Computed values

Crystal; Symmetry; Theory; Result; measured
Pd6PH3; P4mm, no. 99; DFT (r2SCAN); "shear modulus 46 GPa; Young's modulus 127 GPa"; -
Ca2AgGe2; C2/m, no. 12; DFT (r2SCAN); "shear modulus 37 GPa; Young's modulus 92 GPa"; -
Ti3V3C; Fd-3m, no. 227; DFT (r2SCAN); "shear modulus 50.8 GPa; Young's modulus 138 GPa; Poisson ratio 0.36; density 5.33 g/cm³; hydrostatic bulk modulus 158 GPa; universal anisotropy index 0.17"; -
AgGa2Se4; P-42m, no. 111; r2SCAN+rVV10; "shear modulus 13.7 GPa; Young's modulus 37.1 GPa; Poisson ratio 0.36; density 5.37 g/cm³; hydrostatic bulk modulus 42.3 GPa; universal anisotropy index 1.2"; -
double perovskite Ba2MgWO6; Fm-3m, no. 225; DFT (r2SCAN); "shear modulus 82.1 GPa; Young's modulus 205 GPa; Poisson ratio 0.25; density 7.20 g/cm³; hydrostatic bulk modulus 136 GPa; universal anisotropy index 0.30"; bulk modulus 137 GPa (powder, high-pressure equation of state)
Li3Zn4In2AlS10; P1, no. 1; r2SCAN+rVV10; "shear modulus 25 GPa; Young's modulus 65 GPa"; -
ThVB4; Cmmm, no. 65; DFT (r2SCAN); "shear modulus 192 GPa; Young's modulus 442 GPa"; -
Nb2CH; R-3m, no. 166; DFT (r2SCAN); "shear modulus 118 GPa; Young's modulus 304 GPa"; -